Computed values

compound	space group	system	theory	remark	result	experiment
tetragonal magnesium rhodium hydride (Mg2RhH2)	I4/mmm, No. 139	-	r²SCAN	-	net magnetic moment 0.00 μB per atom	-
Hf2Ag	I4/mmm	-	r²SCAN	-	shear modulus 58 GPa; Young's modulus 150 GPa	-
C15 ZrV2	-	-	GGA-PBEsol	-	density 6.713 g/cm³; mean distance to the nearest neighbour 2.713 Å; lattice constant a 7.257 Å; mean distance from the V site to its 6 nearest neighbours 2.566 Å	density = 6.4 g/cm³, a = 7.448 Å (MgCu2 type (C15))
zinc telluride (ZnTe)	-	-	r²SCAN+SOC	-	volume 28.6 Å³ per atom	volume = 28.22 Å³/atom (diffraction)
ZrIrSi3	I4mm	-	GGA-PBE	-	lowest optical phonon at the zone centre (negative if imaginary) 74.66 cm⁻¹	-
cubic intermetallic CuIr3	Pm-3m, No. 221	-	r²SCAN	-	density of states within about 0.4 eV of the Fermi level 1.305 states/eV per atom; energy of mixing from Ir and Cu in the Fm-3m structure 205.2 meV/atom	-
trigonal magnesium gallium selenide (MgGa2Se4)	P-3m1, No. 164	-	HSE06+D3	-	computed band gap 1.38 eV	MgGa2Se4 (defect chalcopyrite-like, tetragonal, I-4): band gap = 2.96 eV (powder, 300 K, UV-Vis-NIR diffuse reflectance)
orthorhombic barium thorium oxide (BaThO3)	Cmcm, No. 63	-	r²SCAN	-	net magnetic moment 0.00 μB per atom	-
cubic intermetallic Ru2Cu	Fm-3m, No. 225	-	PET-OMat-S (machine-learned potential)	-	lowest optical phonon at the zone centre (negative if imaginary) 108.9 cm⁻¹	-
tetragonal sodium lithium aluminum telluride (NaLiAl2Te4)	I-4, No. 82	-	r²SCAN	-	density 3.81 g/cm³; energy above competing phases 15 meV/atom; cohesive energy 3.20 eV/atom	-
cubic intermetallic Hf2VCo	Fm-3m, No. 225	-	r²SCAN	-	density 11.24 g/cm³; energy above competing phases 58 meV/atom; cohesive energy 5.68 eV/atom; states at Fermi level 0.46 per eV per atom	-
orthorhombic sodium indium sulfide (Na5InS4)	I222, No. 23	-	r²SCAN	-	volume 24.9 Å³ per atom	-
fluorite-type CoSi2	-	at a pressure of 20 GPa	r²SCAN	-	volume 11.5 Å³ per atom	CoSi2 (Fm-3m) at ambient pressure: volume = 12.87 Å³/atom (diffraction)
orthorhombic SiP2H2	Fdd2, No. 43	-	r²SCAN	-	density 1.87 g/cm³; energy above competing phases 28 meV/atom; cohesive energy 3.29 eV/atom	-
RbFe2Cl2F5	P21/m	-	r²SCAN+rVV10	-	bulk modulus 19 GPa	-
HgIn2Se4	I-4	-	DD-RSH-CAM with spin-orbit coupling	-	computed band gap 1.61 eV	band gap = 1.58 eV (experimental column of Table 2)
orthorhombic intermetallic CaZn2	Imma, No. 74	-	r²SCAN	-	density 4.59 g/cm³; cohesive energy 1.99 eV/atom; states at Fermi level 0.46 per eV per atom	-
LiCaAgC4	C2	-	r²SCAN	-	volume 16.6 Å³ per atom	-
trigonal PaO2F	P-3m1, No. 164	-	r²SCAN+rVV10	-	formation energy -3.89 eV per atom	-
orthorhombic AlBN2	Pmm2, No. 25	at a pressure of 1 GPa	rev-vdW-DF2	doubtful	hole mass (harmonic mean over directions) 1.062 m_e	-
body-centered cubic Rb	-	-	GGA-PBEsol	-	density of states within about 0.2 eV of the Fermi level 0.892 states/eV per atom; mean Fermi velocity 7.307 10⁵ m/s; Drude plasma energy (mean over directions) 3.801 eV; resistivity times mean free path, ρλ (mean over directions) 24.87 10⁻¹⁶ Ω m²	plasma energy = 3.65 eV (from optical plasma edge, core polarisation neglected)
hexagonal iron tungsten nitride (FeWN2)	P6_3/mmc, No. 194	-	r²SCAN	-	magnetisation 0.00 T; size of the spin polarisation at Fermi level 0.0 %; lead of parallel spins over the best other order -39 meV per magnetic atom	-
trigonal cesium rubidium mercury arsenide (CsRb3HgAs2)	P-3m1, No. 164	-	HSE	-	computed least direct gap 1.37 eV	-
cubic ordered Sr0.75Ca0.25S	Pm-3m, No. 221	-	GLLB-SC	-	hole mass (harmonic mean over directions) 0.630 m_e	-